## BaAl2Te4(100) [P4/nbm]/CaAgP(10-10) [P-62m] junction
r2SCAN+rVV10 results
separation work: 1.01 J m⁻²
d_min (film–substrate): 2.33 Å
interfacial dipole: 0.58 eV

## rock-salt ScN (#225), vacant N site, Δμ at the growth limit of lowest defect ΔHf
r2SCAN with HSE06 band edges results
remark: further charges may be stable; Its formation energy is below zero at every Fermi level, so either the crystal takes up this defect in bulk, or a competing phase that would limit it isn't listed
formation energy (charge +2, Fermi level at VBM): -2.32 eV

## Rb3Be2PaO6 (#164)
r2SCAN results
energy above the convex hull: 36 meV per atom
atomization energy per atom: 5.48 eV/atom
theoretical density: 4.84 g/cc
formation enthalpy with spin-orbit coupling: -2.716 eV/atom

## K2Cr3Cl2F6 (#14)
r2SCAN+U results
energy above the convex hull: 0.0 meV per atom
theoretical density: 3.03 g/cc

## Cr2VTe4 (#12)
r2SCAN results
electronic density of states at the Fermi level N(EF): 0.33 per eV per atom

## calcite-type GaBO3
HSE06 results
calculated bandgap energy: 6.26 eV

## Zr2TiC (P-6m2)
LDA results
calculated bandgap energy: 0.00 eV

## LiCuO2 (I41/amd)
r2SCAN+U results
theoretical density: 4.66 g/cc
signed distance to the hull of all other phases (positive above): 32 meV per atom

## C5H3BrO2 (Pna21)
r2SCAN+rVV10 results
me* (DOS): 3.3 m_0
Nc at 300 K: 1.5e+20 per cm³
CB1–CB2 separation: 0.00 eV
effective mass of a hole (m*h): 7.6 m_0
density of states effective mass of holes: 8.8 m_0
effective density of states in the valence band at 300 K: 6.5e+20 per cm³

## La11In20SbO48 (F222)
HSE06 results
atomic volume: 14.8 Å^3/atom

## ordered Cd0.75Zn0.25O (#6), +1.8% shear, axes [001] and [010]
r2SCAN results
minimum optical phonon frequency ω_min at the Γ point (imaginary modes negative): 46.76 cm^-1

## cinnabar (HgS), substitutional P on the S site
r2SCAN+rVV10 with HSE06 band edges results
emission linewidth at 300 K for electron capture by the 0 charge state: 0.39 eV

## cubic Laves phase TaCo2
r2SCAN results
average phonon frequency of the Ta atoms: 107 cm^-1
average phonon frequency of the Co atoms: 231 cm^-1

## CoRh2 (#8)
r2SCAN results
calculated bandgap energy: 0.00 eV

## NbNi9Cu2 (#123)
r2SCAN results
unsigned quadrupole coupling constant (QCC) of Cu: 1.23 MHz
highest Cu NQR frequency: 0.615 MHz

## V2AlC(10-10) [P6_3/mmc]/SrTiN2(001) [P4/nmm] junction
r2SCAN+rVV10 results
d_min (film–substrate): 1.89 Å
interfacial dipole: 2.96 eV

## Fr2NaScBr6 (#225)
r2SCAN+rVV10 results
NN Sc–Br separation: 2.64 Å
NN Na–Br separation: 2.88 Å
NN Fr–Br separation: 3.90 Å

## SrY4In5 (P4/mmm)
r2SCAN results
shear elastic modulus: 21.1 GPa
E-modulus: 55.8 GPa
Poisson's ratio σ: 0.32
theoretical density: 6.08 g/cc
hydrostatic bulk modulus: 52.3 GPa
universal elastic anisotropy index: 5.8

## GeTe (P63/mmc)
HSE06 results
calculated bandgap energy: 0.00 eV
experimental value: GeTe (distorted rock salt, R3m): band gap = 0.6 eV

## SrMgIr (#62)
r2SCAN results
5d-projected electron count per Ir site in the occupied bands: 8.9
Ir 5d-band center vs. EF (occupied states): -1.50 eV

## ScCuIn5 (#123)
r2SCAN results
scandium 3d density of states at the Fermi energy per eV per scandium atom: 0.68
copper 3d density of states at the Fermi energy per eV per copper atom: 0.12
indium 5s density of states at the Fermi energy per eV per indium atom: 0.11
indium 5p density of states at the Fermi energy per eV per indium atom: 0.23

## Sr2Ir4ZnSn3 (#115)
r2SCAN results
5p-projected electron count per Sn site in the occupied bands: 2.9
Sn 5p-band center vs. EF (occupied states): -3.51 eV

## Rb3AgMn2Br8 (#164)
r2SCAN+U+rVV10 results
NN Mn–Br separation: 2.44 Å
NN Ag–Br separation: 2.81 Å
NN Rb–Br separation: 3.25 Å

## Mg3Sb2(10-11) [P-3m1] deposited on Pr2O2Te(103) [I4/mmm]
r2SCAN+rVV10 with HSE06 band edges results
remark: 4f levels left out
valence band discontinuity ΔEv (positive if higher in the film): 1.29 eV
conduction band discontinuity ΔEc (positive if higher in the film): -0.44 eV

## Mg2TaMoO6 (#11)
r2SCAN+U shifted to the HSE06 gap results
refractive index nb at 589 nm: 2.19
589 nm refractive index along an indicatrix axis inclined at 35° to a: 2.33
n (λ = 589 nm, E at 34° to c): 2.38

## YSeF (#129)
r2SCAN results
bulk modulus B0: 99 GPa

## Ca2LaSbN (#123)
r2SCAN results
real part ε1 of the complex permittivity for 633 nm light: 4.5
imaginary part of the dielectric function at 633 nm: 1.7

## beta′-Mg9Si5, (0001) surface plane, terminated by Mg3Si over Si and, on the other side, terminated by Si over Mg3Si
r2SCAN results
γ_avg: 0.98 J m⁻²
mean surface stress (fxx + fyy)/2 (tension positive): -0.7 N/m

## HfTi2Al5 (I4/mmm)
r2SCAN results
free-carrier plasma energy without interband screening: 3.95 eV
minimum principal-axis bare plasma energy ħω_p,min: 3.20 eV
first (lowest) plasmon energy: 16.76 eV
plasmonic quality factor −ε1/ε2 at 633 nm: 0.00
opaque-surface solar absorptance α_sol: 43 %
visible light transmittance of a 10 nm film: 20 %

## monoclinic HfO2 (#14), complex formed by substitutional C on the O site and the H interstitial
PBE0 results
(+1/+3) thermodynamic transition level above the valence band edge: 2.92 eV
(-1/+1) thermodynamic transition level above the valence band edge: 3.26 eV
(-3/-1) thermodynamic transition level above the valence band edge: 5.50 eV

## KNbF6 (#225)
PBEsol results
Poisson's ratio (Voigt–Reuss–Hill average): 0.345

## La3CuSn3 (C2/m)
r2SCAN results
N(EF) with SOC: 0.46 per eV per atom